Computed values

1. hexagonal diamond Si in P63/mmc, -0.5% uniaxial strain along [0001]: r²SCAN (remark: without LO-TO splitting) highest optical phonon frequency at Γ 518 cm-1 [observed: unstrained Si (4-layer polytype, P63/mmc): highest zone-centre phonon = 516 cm⁻¹ (powder, Raman at room temperature)]
2. Cs4Se9Sn3Sr in R3: r²SCAN+rVV10 ΔE_hull 0.0 meV atom⁻¹, cohesive energy per atom 3.50 eV per atom, ρ 4.72 g/cc, formation energy per atom including spin-orbit coupling -1.159 eV per atom
3. Co2MnSn in Fm-3m: r²SCAN, with independent particles film k at 365 nm 2.96, film refractive index at 365 nm 2.09
4. LaN3Ta in P21/c, (012) face: r²SCAN surface energy σ 1.30 J/m²
5. Ca3Mg3N4 in C2: LDA (remark: doubtful: it includes the strain energy of another functional's geometry) energy relative to the composition-weighted average of Ca3N2 and Mg3N2 in their R-3c forms 68.62 meV atom⁻¹
6. MnCo5Pt4 in C2, (110) surface: r²SCAN surface energy σ 1.99 J/m²
7. ordered MgTe0.5Se0.5 in Cm, Mg_i: r²SCAN+rVV10 with HSE06 band edges (remark: further charges may be stable) unpaired-spin count for q = +2 0.00, unpaired-spin count for q = +1 1
8. Sb2ScZr3 in I4mm: r²SCAN small-sphere absorption in water over the 400–700 nm range 18 μm²/μm³, small-sphere absorption in water over the 700–1350 nm range 5.6 μm²/μm³
9. AgBr3Na2 in Immm: r²SCAN+rVV10 electron effective mass along [100] 0.30 m0, me*[010] 0.32 m0, conduction-band effective mass along c 0.34 m0
10. H6HfK2 in P-62m, Ta_Hf, Δμ from equilibrium with the host's decomposition products: r²SCAN with HSE06 band edges formation energy ΔEf with the Fermi level at the center of the bandgap 0.08 eV
11. Hg2Mg2Te5Zn in I-4m2: MACE-MPA-0 (machine-learned potential) elastic tensor component C44 18.87 GPa, ν (Hill average) 0.327, longitudinal sound velocity vl (polycrystalline) 3.159 km s⁻¹, transverse sound velocity vt of the polycrystalline aggregate 1.601 km s⁻¹, ΘD (elastic) 163.9 K
12. DyNbO4 in C2/c, temperature: 600 K: r²SCAN lattice thermal conductivity along the a axis within a single 100 nm grain 2.5 W m⁻¹ K⁻¹, phonon thermal conductivity in the b direction inside one 100 nm grain 2.0 W m⁻¹ K⁻¹, κL ∥ c (within one 100 nm grain) 2.6 W m⁻¹ K⁻¹
13. La4O4Se3(100) on top of Gd3BiO3(001): r²SCAN+rVV10 with HSE06 band edges (remark: 4f levels left out) valence band offset (La4O4Se3 relative to Gd3BiO3) -1.85 eV, conduction band offset (La4O4Se3 relative to Gd3BiO3) -0.240 eV
14. O12Rh2Se4Sr in P2/m: r²SCAN effective hole mass parallel to b 1.3 m0, m*h (∥ [101]) 14 m0, m*h (∥ [10−1]) 19 m0
15. B2Mg2O5 in P-1, electron carriers: r²SCAN + spin-orbit coupling thermoelectric power (TEP) at 300 K with doping of 1e+18 per cubic centimetre -401 μV/K, thermoelectric power (TEP) at 300 K with doping of 1e+19 per cubic centimetre -211 μV/K, thermoelectric power (TEP) at 300 K with doping of 1e+20 per cubic centimetre -67 μV/K
16. BiInOS2 in P4/nmm: PBEsol+D3 (remark: doubtful: it includes the strain energy of another functional's geometry) formation energy from the elements -0.90 eV per atom
17. double perovskite Ba2LuO6Sb, (100) face, O-terminated, with 2 Ba beneath and, on the other side, LuSbO4-terminated, with O beneath: r²SCAN surface energy averaged over both terminations 1.20 J/m², ESS − EV (filled surface states) 0.49 eV, unoccupied surface-state depth (Ec − Ess) 1.59 eV, tensile surface stress averaged over both faces and all in-plane directions 2.0 N/m
18. ScNiRh in Imma: r²SCAN formation energy from the elements -0.64 eV per atom
19. In2Se3 in Imm2: r²SCAN + spin-orbit coupling (remark: The undoped crystal's own electrons and holes change the coefficient by 10 μV/K or more up to 10¹⁸ per cm³ at 600 K and up to 10¹⁹ at 900 K, and the second set's often at heavier doping and lower temperature too. Those values, of which some even have their sign reversed, hang on the gap, and on giving electrons and holes the same relaxation time. r2SCAN usually makes a gap too narrow. HSE06 gives these bands a gap of 1.14 eV) intrinsic σ/τ along the a axis at 600 K 0.011 ×10¹⁸ per Ω m s, intrinsic σ/τ along the a axis at 900 K 0.16 ×10¹⁸ per Ω m s, relaxation-time-normalized electrical conductivity of the undoped crystal parallel to the b axis at 600 K 0.0062 ×10¹⁸ per Ω m s, relaxation-time-normalized electrical conductivity of the undoped crystal parallel to the b axis at 900 K 0.092 ×10¹⁸ per Ω m s, undoped electrical conductivity over relaxation time along the c axis at 600 K 0.0074 ×10¹⁸ per Ω m s, undoped electrical conductivity over relaxation time along the c axis at 900 K 0.11 ×10¹⁸ per Ω m s
20. Al4AsN3 in Cm: PBEsol DOS within ~0.4 eV of EF 0.056 states/eV per atom, maximum zone-centre vibrational frequency of the computational cell 624.4 cm-1
21. K4LaY3Te8 in R-3m: r²SCAN+rVV10 shortest Y–Te bond length 3.11 angstrom, shortest La–Te bond length 3.20 angstrom, shortest K–Te bond length 3.43 angstrom
22. EuOsP2Ru in I-4m2: r²SCAN Eu-5d N(EF) per eV per Eu atom 0.25, Eu-4f N(EF) per eV per Eu atom 0.58, Ru-4d N(EF) per eV per Ru atom 0.39, Os-5d N(EF) per eV per Os atom 0.37, P-3p N(EF) per eV per P atom 0.20
23. P10Si7Sr in P1, valence-band holes: r²SCAN + spin-orbit coupling (remark: The undoped crystal's own electrons and holes change the coefficient by 10 μV/K or more up to 10¹⁹ per cm³ at 900 K, and the second set's often at heavier doping and lower temperature too. Those values hang on the gap, and on giving electrons and holes the same relaxation time. r2SCAN usually makes a gap too narrow. HSE06 gives these bands a gap of 1.36 eV) thermoelectric power (TEP) at 600 K with doping of 1e+18 per cubic centimetre 668 μV/K, thermoelectric power (TEP) at 600 K with doping of 1e+19 per cubic centimetre 470 μV/K, thermoelectric power (TEP) at 600 K with doping of 1e+20 per cubic centimetre 273 μV/K, thermoelectric power (TEP) at 600 K with doping of 1e+21 per cubic centimetre 85 μV/K
24. Al2Ca2O7Si in P21, (100) face, terminated by half a layer of Ca, with Ca beneath: r²SCAN surface energy σ 1.16 J/m²